According to DFT-HSE06, PdAu2In in I-4m2, no. 119 has a volume of 17.5 Å³/atom. According to DFT-r2SCAN, the (100) surface of Au2Ag8In in C2/m, no. 12 (14.2 Å thin film) has a density of states within about 0.2 eV of the Fermi level of 0.252 states/eV per atom. At the DFT-r2SCAN level, Zr4CN3 in Pm-3m, no. 221 shows a field gradient Vzz (C) of 0.00 ×10²¹ V/m², a field gradient Vzz (N) of 0.22 ×10²¹ V/m², a field gradient's asymmetry (N) of 0.00, a quadrupole coupling size (N) of 0.110 MHz and a highest NQR line (N) of 0.082 MHz. According to r2SCAN+rVV10, P42/mnm MnF2(100) on Fd-3m Si(111) has a shortest distance across of 1.69 Å. At the r2SCAN with HSE06 band edges level, the Ba vacancy in RbBaScSi3O9 in P2_1/c, no. 14 (Δμ at the growth limit of lowest defect ΔHf) (remark: further charges may be stable) shows a formation energy with Fermi level in mid gap of 0.08 eV. According to DFT-HSE06, zircon-type ScAsO4 in I4_1/amd, no. 141 has a formation energy of -2.36 eV/atom. At the DFT-r2SCAN level, Mg2Fe3P in R-3m, no. 166 shows an electrons per atom (filled shells, Fe 3d) of 6.9, a band centre from the Fermi level (filled shells, Fe 3d) of -2.48 eV, an electrons per atom (filled shells, P 3p) of 4.1 and a band centre from the Fermi level (filled shells, P 3p) of -5.16 eV. According to r2SCAN+U, NaCoInF6 in P-31c, no. 163 has a field gradient Vzz (F) of -7.10 ×10²¹ V/m² and a field gradient's asymmetry (F) of 0.74. According to DFT-r2SCAN, CoCN2 in P6_3/mmc, no. 194 has a volume of 10.2 Å³/atom. When CoCN2 (P63/mmc) is measured, the volume is 10.49 Å³/atom (293 K, diffraction). At the DFT-r2SCAN level, Tb2GeB2O8 in Pbcn shows a quadrupole coupling size (B) of 0.580 MHz and a highest NQR line (B) of 0.294 MHz. At the r2SCAN+rVV10 level, Y6C3N2 in C2/m, no. 12 shows a density of 5.14 g/cm³, an energy above competing phases of 77 meV/atom, a cohesive energy of 6.30 eV/atom and a states at Fermi level of 0.25 per eV per atom. According to DFT (LDA), Cd substituting for In in In2Se in P63/mmc (1 in 16) (remark: doubtful: it includes the strain energy of another functional's geometry) has a substitution energy of 0.05 eV.